Computed values

Task: estimate the first-order quasi-harmonic phonons in HSE06 (with r2SCAN's k-mesh correction) result for rhombohedral Al4C3 in R-3m.
Answer: V(300 K) from first-order QHA with HSE06 11.55 Å^3/atom and proportion of the positive thermal expansion contribution cancelled by negative-Grüneisen phonons at 300 K in HSE06 0.00 %
In experiments on it, the volume is 11.42 Å³/atom (diffraction).